Laboratory data

Researchers measured CeSiRu (P4/nmm, Z = 2, diffraction) and found that its unit-cell volume is 121.4 Å³. Researchers measured NiP3 (Im-3, 32 atoms per cell, X-ray diffraction) and found that its unit-cell volume is 477.4 Å³.